{"formula": "FNb3O7", "sg": "Cm, #8", "xc": "r²SCAN", "constant-volume heat capacity at 50 K [J/(mol K)]": 24, "constant-volume heat capacity at 100 K [J/(mol K)]": 81, "constant-volume heat capacity at 200 K [J/(mol K)]": 163, "constant-volume heat capacity at 298 K [J/(mol K)]": 205, "constant-volume heat capacity at 600 K [J/(mol K)]": 252, "constant-volume heat capacity at 1000 K [J/(mol K)]": 265}
{"formula": "silver aluminum oxide (AgAlO2)", "sg": "P6_3/mmc, #194", "xc": "GGA-PBEsol", "lowest optical phonon frequency at Γ (imaginary shown as negative) [cm⁻¹]": 50.86, "average linear thermal expansion coefficient at room temperature [×10⁻⁶ K⁻¹]": 7.180, "CTE perpendicular to c at room temperature [×10⁻⁶ K⁻¹]": 9.051, "c-axis coefficient of thermal expansion (CTE) at room temperature [×10⁻⁶ K⁻¹]": 3.439, "Grüneisen constant γ at room temperature": 1.301, "heat capacity at constant pressure (300 K) [J/(mol K)]": 74.28}
{"formula": "Ba3O9VZr2", "sg": "C2/m, #12", "xc": "r²SCAN+U", "constant-volume heat capacity at 50 K [J/(mol K)]": 58, "constant-volume heat capacity at 100 K [J/(mol K)]": 148, "constant-volume heat capacity at 200 K [J/(mol K)]": 260, "constant-volume heat capacity at 298 K [J/(mol K)]": 309, "constant-volume heat capacity at 600 K [J/(mol K)]": 354, "constant-volume heat capacity at 1000 K [J/(mol K)]": 366}
{"formula": "TaNbVN3", "sg": "P3m1", "xc": "PBEsol+DMFT", "linear specific heat coefficient γ [mJ/(mol K²)]": 0.966}
{"formula": "LaNiO3", "sg": "R-3c", "experiment": "Sommerfeld coefficient 11.7 mJ/(mol K²) (on a single crystal), density 7.219 g/cm³ (rhombohedral)", "xc": "r²SCAN", "E_hull [meV/atom]": 0.0, "cohesion energy [eV per atom]": 5.91, "density of states at the Fermi energy [per eV per atom]": 0.12, "band-structure Sommerfeld coefficient γ_band [mJ/(mol K²)]": 1.40, "density ρ [g/cm3]": 7.24}
{"formula": "CoMn2O6Ti", "sg": "R3, #146", "xc": "r²SCAN+U", "50 K vibrational entropy [J/(mol K)]": 6, "100 K vibrational entropy [J/(mol K)]": 32, "200 K vibrational entropy [J/(mol K)]": 105, "298 K vibrational entropy [J/(mol K)]": 174, "600 K vibrational entropy [J/(mol K)]": 324, "1000 K vibrational entropy [J/(mol K)]": 446}
{"formula": "AgIn2 with Cu substituted for 3 of the 8 Ag atoms", "xc": "r²SCAN", "relative volume change upon formation from the pure elements [%]": -5.45, "heat of formation [eV/atom]": -0.0337, "energy relative to the lowest-energy decomposition products [eV/atom]": 0.00038}
{"formula": "La3RuZn2", "sg": "P4/mmm, #123", "xc": "PBEsol+DMFT", "linear specific heat coefficient γ [mJ/(mol K²)]": 17.286}
{"formula": "Dy2Y2BICl4", "sg": "C2/m", "xc": "r²SCAN+rVV10", "remark": "4f levels left out", "E_hull [meV/atom]": 18, "density of states at the Fermi energy [per eV per atom]": 0.37, "band-structure Sommerfeld coefficient γ_band [mJ/(mol K²)]": 8.7, "density ρ [g/cm3]": 4.94, "formation energy with SOC [eV per atom]": -1.860}
{"formula": "Ca2Ge4NiRh", "sg": "Amm2, #38", "xc": "r²SCAN", "E_hull [meV/atom]": 67, "cohesion energy [eV per atom]": 4.32, "density of states at the Fermi energy [per eV per atom]": 0.37, "band-structure Sommerfeld coefficient γ_band [mJ/(mol K²)]": 7.04, "density ρ [g/cm3]": 5.99}
{"formula": "ordered ScIn0.5Ga0.5", "sg": "Pmma, #51", "xc": "r²SCAN", "E_hull [meV/atom]": 66, "cohesion energy [eV per atom]": 3.88, "density of states at the Fermi energy [per eV per atom]": 0.41, "band-structure Sommerfeld coefficient γ_band [mJ/(mol K²)]": 1.92, "density ρ [g/cm3]": 5.56}
{"formula": "K2Cd(SeCN)4·2H2O", "sg": "C2/c, #15", "xc": "r²SCAN+rVV10", "50 K vibrational entropy [J/(mol K)]": 101, "100 K vibrational entropy [J/(mol K)]": 233, "200 K vibrational entropy [J/(mol K)]": 428, "298 K vibrational entropy [J/(mol K)]": 569, "600 K vibrational entropy [J/(mol K)]": 853, "1000 K vibrational entropy [J/(mol K)]": 1082}
{"formula": "hafnium germanate (HfGeO4)", "sg": "I4_1/a, #88", "xc": "r²SCAN", "50 K vibrational entropy [J/(mol K)]": 4.8, "100 K vibrational entropy [J/(mol K)]": 21.6, "200 K vibrational entropy [J/(mol K)]": 62.4, "298 K vibrational entropy [J/(mol K)]": 100.2, "600 K vibrational entropy [J/(mol K)]": 186.0, "1000 K vibrational entropy [J/(mol K)]": 258.0}
{"formula": "HfSnO4", "sg": "P21/c", "xc": "PET-OMAD-S (machine-learned potential)", "lowest optical phonon frequency at Γ (imaginary shown as negative) [cm⁻¹]": 75.79, "average linear thermal expansion coefficient at room temperature [×10⁻⁶ K⁻¹]": 3.420, "Grüneisen constant γ at room temperature": 0.775, "heat capacity at constant pressure (300 K) [J/(mol K)]": 115.86, "entropy (298.15 K) [J/(mol K)]": 119.88}
{"formula": "AsCoHf2", "sg": "P2_1/m, #11", "xc": "r²SCAN", "E_hull [meV/atom]": 23, "cohesion energy [eV per atom]": 5.84, "density of states at the Fermi energy [per eV per atom]": 0.51, "band-structure Sommerfeld coefficient γ_band [mJ/(mol K²)]": 4.84, "density ρ [g/cm3]": 11.91, "formation energy with SOC [eV per atom]": -0.761}
{"formula": "EuGa3Pd", "sg": "Cmcm, #63", "xc": "r²SCAN", "E_hull [meV/atom]": 0.0, "cohesion energy [eV per atom]": 3.68, "density of states at the Fermi energy [per eV per atom]": 0.40, "band-structure Sommerfeld coefficient γ_band [mJ/(mol K²)]": 4.65, "density ρ [g/cm3]": 8.00}
{"formula": "Ag2GeHgSe2Te2", "sg": "C2, #5", "xc": "r²SCAN+rVV10", "50 K vibrational entropy [J/(mol K)]": 94.4, "100 K vibrational entropy [J/(mol K)]": 184.0, "200 K vibrational entropy [J/(mol K)]": 304.0, "298 K vibrational entropy [J/(mol K)]": 380.0, "600 K vibrational entropy [J/(mol K)]": 517.6, "1000 K vibrational entropy [J/(mol K)]": 618.4}
{"formula": "amorphous Fe84B10Ni6", "xc": "r²SCAN", "remark": "a learned potential made the glass", "vibrational entropy at room temperature [k_B per atom]": 3.27, "energy of zero-point motion [meV/atom]": 42.7}
{"formula": "CaPd2Ge2", "sg": "I4/mmm", "experiment": "Sommerfeld coefficient 8.8 mJ/(mol K²) (from 0.45 to 4.0 K, from the heat capacity, on a single crystal)", "xc": "r²SCAN", "E_hull [meV/atom]": 0.0, "cohesion energy [eV per atom]": 4.34, "density of states at the Fermi energy [per eV per atom]": 0.50, "band-structure Sommerfeld coefficient γ_band [mJ/(mol K²)]": 5.85, "density ρ [g/cm3]": 7.05}
{"formula": "Au3Cu2Pd7", "sg": "Fmmm, #69", "xc": "r²SCAN", "E_hull [meV/atom]": 11, "cohesion energy [eV per atom]": 3.98, "density of states at the Fermi energy [per eV per atom]": 0.63, "band-structure Sommerfeld coefficient γ_band [mJ/(mol K²)]": 17.6, "density ρ [g/cm3]": 13.45, "formation energy with SOC [eV per atom]": -0.093}
{"formula": "AlHfRh2", "sg": "Fm-3m, #225", "xc": "r²SCAN", "E_hull [meV/atom]": 20, "cohesion energy [eV per atom]": 6.28, "density of states at the Fermi energy [per eV per atom]": 0.71, "band-structure Sommerfeld coefficient γ_band [mJ/(mol K²)]": 6.72, "density ρ [g/cm3]": 11.12, "formation energy with SOC [eV per atom]": -1.078}
{"formula": "AuCd3Li8", "sg": "Cm, #8", "xc": "r²SCAN", "E_hull [meV/atom]": 15, "cohesion energy [eV per atom]": 1.87, "density of states at the Fermi energy [per eV per atom]": 0.35, "band-structure Sommerfeld coefficient γ_band [mJ/(mol K²)]": 10.0, "density ρ [g/cm3]": 4.68, "formation energy with SOC [eV per atom]": -0.264}
{"formula": "Sr3MnRuO7", "sg": "I4mm", "xc": "r²SCAN+U", "E_hull [meV/atom]": 10, "density of states at the Fermi energy [per eV per atom]": 0.19, "band-structure Sommerfeld coefficient γ_band [mJ/(mol K²)]": 5.5, "density ρ [g/cm3]": 5.70}
{"formula": "EuZrS3", "sg": "Pnma", "xc": "r²SCAN", "50 K vibrational entropy [J/(mol K)]": 20.0, "100 K vibrational entropy [J/(mol K)]": 58.0, "200 K vibrational entropy [J/(mol K)]": 121.5, "298 K vibrational entropy [J/(mol K)]": 166.0, "600 K vibrational entropy [J/(mol K)]": 249.5, "1000 K vibrational entropy [J/(mol K)]": 312.5}
{"formula": "GeTi2", "sg": "P-62m, #189", "xc": "PBEsol+DMFT at 600 K with a fixed double counting", "smaller of the magnetic-ion shares of the valence and conduction band edge states in DMFT, taken as 0 when no gap exists or a wide band sets it [%]": 0.00, "electronic heat capacity coefficient by DMFT [mJ/(mol K²)]": 4.56}
{"formula": "AsMg2Pd8", "sg": "P4/mmm, #123", "xc": "r²SCAN", "E_hull [meV/atom]": 8, "cohesion energy [eV per atom]": 4.05, "density of states at the Fermi energy [per eV per atom]": 0.51, "band-structure Sommerfeld coefficient γ_band [mJ/(mol K²)]": 13.1, "density ρ [g/cm3]": 9.45}
{"formula": "VMnFeGa", "sg": "F-43m", "xc": "PBEsol+DMFT", "linear specific heat coefficient γ [mJ/(mol K²)]": 17.704}
{"formula": "MgRu2Ta", "sg": "Fm-3m, #225", "xc": "r²SCAN", "E_hull [meV/atom]": 11, "cohesion energy [eV per atom]": 5.95, "density of states at the Fermi energy [per eV per atom]": 0.70, "band-structure Sommerfeld coefficient γ_band [mJ/(mol K²)]": 6.56, "density ρ [g/cm3]": 11.24, "formation energy with SOC [eV per atom]": -0.388}
{"formula": "Fe7Hf2", "sg": "C2/m, #12", "xc": "PBEsol+DMFT", "linear specific heat coefficient γ [mJ/(mol K²)]": 130.14}
{"formula": "F6Mg2Zn", "sg": "Pnnm, #58", "xc": "r²SCAN", "50 K vibrational entropy [J/(mol K)]": 9.0, "100 K vibrational entropy [J/(mol K)]": 39.6, "200 K vibrational entropy [J/(mol K)]": 118.8, "298 K vibrational entropy [J/(mol K)]": 186.3, "600 K vibrational entropy [J/(mol K)]": 327.6, "1000 K vibrational entropy [J/(mol K)]": 438.3}
{"formula": "Al3Re4", "sg": "I4/mmm, #139", "xc": "a learned potential, quasi-harmonic to first order, at constant pressure, on a structure that the potential relaxed and DFT didn't", "heat capacity at constant pressure at 300 K by a learned potential [J/(mol K)]": 156.8}
{"formula": "(C4H8N10)Cl2·2H2O", "sg": "P-1, #2", "xc": "r²SCAN+rVV10", "50 K vibrational entropy [J/(mol K)]": 42, "100 K vibrational entropy [J/(mol K)]": 117, "200 K vibrational entropy [J/(mol K)]": 249, "298 K vibrational entropy [J/(mol K)]": 363, "600 K vibrational entropy [J/(mol K)]": 648, "1000 K vibrational entropy [J/(mol K)]": 924}